DFT results

Compound & Space group & Case & Method & Result & experimental value \\
\hline
Mn1 Rh3 Sb4 & P2_1/c, No. 14 & - & r²SCAN+rVV10 & max. atomic moment 3.58 Bohr magnetons; saturation magnetization 0.00 T; unsigned degree of spin polarisation at E_F 0.00 %; lowest energy among non-FM spin configurations, referenced to FM -17 meV per magnetic atom & - \\
Th3IrH4O4 & P4/mmm & - & r²SCAN+rVV10 & ρ_calc 11.10 g/cm^3; decomposition energy ΔE_d (compound minus competing phases) 29 meV/atom; cohesive energy E_c 6.31 eV per atom; total density of states (TDOS) at E_F 0.24 per eV per atom & - \\
titanium diselenide & C2/m, No. 12 & - & vdW-DF-cx & calculated band gap 0.15 eV & TiSe2 (1T, normal state (1x1x1), P-3m1): band gap 0.08 eV (300 K, ARPES) \\
GdY3RuCl5 & P1 & - & r²SCAN+U & ΔH_f -1.76 eV per atom & - \\
CrFeNi2 & I-4m2 & - & r2SCAN & ρλ along the worst axis 14.0 ×10⁻¹⁶ Ω m²; transport spin polarization 24 % & - \\
Cr2 Pd9 Sc1 & P4/mmm, No. 123 & - & r2SCAN & mean atoms-in-molecules (AIM) basin volume for Sc 9.7 Å^3; mean atoms-in-molecules (AIM) basin volume for Cr 10.8 Å^3; mean atoms-in-molecules (AIM) basin volume for Pd 16.6 Å^3 & - \\
Y4Au3Cd & P4/mmm & on the lattice of Y4Au3Zn & HSE06 & softest optical mode frequency at q = 0 (negative if unstable) 43.64 cm-1 & - \\
Mo1 O4 Sb1 & I4_1md, No. 109 & - & HSE06 & average altermagnetic splitting ⟨ΔE⟩ from HSE06 0.073 eV & - \\
elpasolite cesium silver bismuth chloride & - & - & BLYP & calculated smallest direct gap 2.74 eV & - \\
Ba1 Ni5 Sn2 & Immm, No. 71 & - & r2SCAN & V_zz(Ba) -4.75 ×10²¹ V/m²; asymmetry parameter of the electric field gradient at Ba 0.29; magnitude of the Ba quadrupole coupling constant 27.1 MHz; frequency of the uppermost Ba NQR line 13.8 MHz; V_zz(Sn) -14.0 ×10²¹ V/m²; asymmetry parameter of the electric field gradient at Sn 0.41 & - \\
LuCu6O8Br & Fm-3m & - & r2SCAN & first-neighbor distance r(Cu–O) 1.91 Å; first-neighbor distance r(Lu–O) 2.28 Å; first-neighbor distance r(Cu–Br) 3.24 Å & - \\
Sr1 Y5 Zn6 & Cmmm, No. 65 & - & r2SCAN & first-neighbor distance r(Y–Zn) 3.01 Å; first-neighbor distance r(Sr–Zn) 3.21 Å & - \\
Sc5Mg2Pd2In & P4/mbm & - & r2SCAN & 3d orbital population per Sc atom (occupied states) 1.9; occupied Sc 3d band center relative to the Fermi level -1.60 eV; 4d orbital population per Pd atom (occupied states) 9.2; occupied Pd 4d band center relative to the Fermi level -4.03 eV; 5s orbital population per In atom (occupied states) 1.3; occupied In 5s band center relative to the Fermi level -5.84 eV & - \\
Ba8 In3 & Pm-3m, No. 221 & - & r2SCAN & 450 nm reflectance 37 %; 550 nm reflectance 34 %; 633 nm reflectance 47 %; 650 nm reflectance 48 % & - \\
Al4 As1 Ga1 Sb4 & Imm2, No. 44 & P = 3 GPa & PBEsol & cell volume per atom 26.6 Å^3/atom & - \\
manganese monogermanide & P2_13, No. 198 & (110) face & PBEsol & electron work function 4.78 eV & - \\